| crystal | symmetry | case | experiment | theory | cell volume per atom [Å^3/atom] |
|---|---|---|---|---|---|
| VMoPt4 | No. 47 | - | - | r2SCAN | 14.8 |
| Ge2S2SeTe | No. 6 | (100) plane strained biaxially by +1.5% | - | rev-vdW-DF2 | 23.3 |
| Au2AgZn | No. 65 | - | - | HSE03+SOC | 16.7 |
| CsLaSTe | R3m | - | - | r2SCAN | 37.9 |
| Te | No. 221 | - | Te (P3221): volume = 33.77 Å³/atom (diffraction) | r²SCAN+D4 | 32.0 |
| Sr4Nb5O15 | C2/m | - | - | r2SCAN | 13.4 |
| Ti29N31 | P4/mmm | - | - | r2SCAN | 9.6 |
| BeO | P42/mnm | -0.5% uniaxial strain along [001] | unstrained BeO (P42/mnm): volume = 6.97 Å³/atom (diffraction) | Tersoff (force field) | 7.9 |
| Ga2(HPO3)3·4H2O | No. 4 | - | volume = 10.00 Å³/atom (293 K, diffraction) | r2SCAN | 10.1 |
| ZrNb3 | No. 225 | - | - | TPSS | 18.8 |
| Rh2InSi2 | No. 139 | - | - | r2SCAN | 15.7 |
| Hf3TaFe4 | No. 123 | - | - | r2SCAN | 15.2 |
| GeTe2 | No. 186 | - | - | r²SCAN+D4 | 28.9 |
| LaAlSn | P-6m2 | - | - | HISS | 26.4 |
| CsNaZn2AsP | No. 6 | superlattice, 2/2 stacking | - | HSE06 | 25.7 |
| TaRh3 | No. 194 | - | TaRh3 (Pm-3m): volume = 14.38 Å³/atom (diffraction) | MACE-MPA-0 (machine-learned potential) | 14.8 |